DFT results

formula & space group & case & functional & calculated VBM–CBM gap [eV] & measured \\
\hline
C$_{12}$H$_8$ClNO$_5$S & P$\bar{1}$ & - & r2SCAN+rVV10 & 2.47 & - \\
antimony telluroiodide (SbTeI) & C2/m & - & GW (G₀W₀@r2SCAN) & 1.40 & SbTeI (phase not stated): optical gap 1.28 eV (in the basal plane, light polarised E perpendicular to c) \\
Cr3Si-type Ti$_3$Pt & - & (111)-plane biaxial strain: -2% & DFT (PBEsol) & 0.00 & unstrained Ti3Pt (A15, Pm-3n): band gap 0 eV (a metal, no gap) \\
Y$_4$As$_3$P & Pm$\bar{3}$m & using the Pu$_4$As$_3$P cell parameters & r2SCAN+SOC & 0.00 & - \\
Rb2SiGeH6 & Pm & - & GW (G₀W₀@r2SCAN) & 4.24 & - \\
sodium beryllium aluminum telluride NaBeAlTe$_3$ & Cc & - & hybrid DFT (HSE06) & 3.12 & - \\
silver selenide AgSe & I4/m & ε_[001] = +1.2%, uniaxial & hybrid DFT (HSE06) & 0.00 & - \\
barium cobalt rhenium oxide Ba$_4$CoRe$_2$O$_{12}$ & R$\bar{3}$m & - & hybrid DFT (HSE06) & 2.49 & - \\
sodium manganese fluoride Na$_3$MnF$_7$ & Cm & - & hybrid DFT (HSE06) & 3.43 & - \\
magnesium cadmium sulfide MgCd$_2$S$_3$ & P$\bar{3}$m1 & (10$\bar{1}$0) surface, 13.1 Å thick & DFT (PBEsol) & 0.95 & - \\
hafnium nickel germanide Hf$_3$Ni$_2$Ge$_3$ & Cmcm & - & DFT (r2SCAN) & 0.00 & - \\
Mg$_2$ZrSiO$_6$ & R3 & - & hybrid DFT (HSE06) & 6.37 & - \\
Ti2MnCu & P4/mmm & - & DFT (r2SCAN) & 0.00 & - \\
iridium cobalt silicide IrCoSi & P4/nmm & - & v2-sregTM & 0.00 & - \\
La$_3$P$_2$S(11$\bar{2}$0) & P$\bar{3}$m1 & 4.2 Å thick & TM & 0.00 & - \\
Sr-Ag-Zn compound SrAg$_2$Zn & Cmcm & - & DFT (r2SCAN) & 0.00 & - \\
calcium vanadium oxide Ca$_3$V$_2$O$_7$ & I4/mmm & - & hybrid DFT (HSE06) & 0.00 & - \\
xenon (Xe) & P6$_3$/mmc & at 2 GPa & PBEsol+D3(BJ) & 6.20 & Xe (Fm-3m) at ambient pressure: band gap 9.3 eV (exciton series limit in absorption and reflection) \\
monoclinic MgZn₂STeSe & C2 & - & HISS & 2.85 & - \\
CsTiSbO$_4$ & P2$_1$/m & - & r2SCAN+rVV10 & 3.57 & - \\
CdZn$_5$S$_4$Te$_2$ & Cm & - & DFT (r2SCAN) & 1.29 & - \\
calcium yttrium silicide CaY$_3$Si$_4$ & Pmmn & - & DFT (r2SCAN) & 0.00 & - \\
TiNi7 & P-6m2 & on the lattice of VNi7 & DFT-LDA & 0.00 & - \\
scandium hafnium vanadium carbide ScHf$_2$VC$_4$ & P2/m & -4.5% (010) biaxial strain, out-of-plane dimension fixed & DFT (PBEsol) & 0.00 & - \\
C$_{10}$H$_{22}$MnN$_4$O$_{16}$P$_4$ & P$\bar{1}$ & at 5 GPa & hybrid DFT (HSE06) & 4.52 & - \\
FrNiInF6 & Imma & - & hybrid DFT (HSE06) & 4.73 & - \\
LaCr$_2$SiGeC & P4mm & - & DFT (r2SCAN) & 0.00 & - \\
NaEuP3O9 & P-1 & - & hybrid DFT (HSE06) & 2.99 & - \\
Ba$_4$BiTe$_2$Br & I4/mmm & - & evGW0@PBEsol & 1.28 & - \\
YRuGa & P-6m2 & - & HSE12s+SOC & 0.00 & - \\
cesium manganese titanium sulfide Cs$_2$MnTiS$_4$ & Fddd & - & hybrid DFT (HSE06) & 2.28 & - \\
C12H14O4S & P21 & - & hybrid DFT (HSE06) & 4.76 & - \\